Laboratory data

- AmO (fcc, Fm-3m, 8 atoms per cell): cell volume V (measured) 128.4 Å³
- BiAlO3 (trigonal, R3c, hexagonal axes, 30 atoms per cell): cell volume V (measured) 335.1 Å³
- CoSi (cubic chiral CoSi (B20), P213, 8 atoms per cell): cell volume V (measured) 87.41 Å³
- TlZnSClO4 (P21/c, Z = 4, diffraction): cell volume V (measured) 561.1 Å³
- Al2CdSe4 (I-4, Z = 2, diffraction): cell volume V (measured) 352.7 Å³
- CH2O2N6 (P-1, 44 atoms per cell, 293 K, diffraction): cell volume V (measured) 507.8 Å³
- C3H2O2N (P21/c, Z = 4, diffraction): cell volume V (measured) 333.5 Å³
- Te (P3121, 3 atoms per cell, 298 K): cell volume V (measured) 101.4 Å³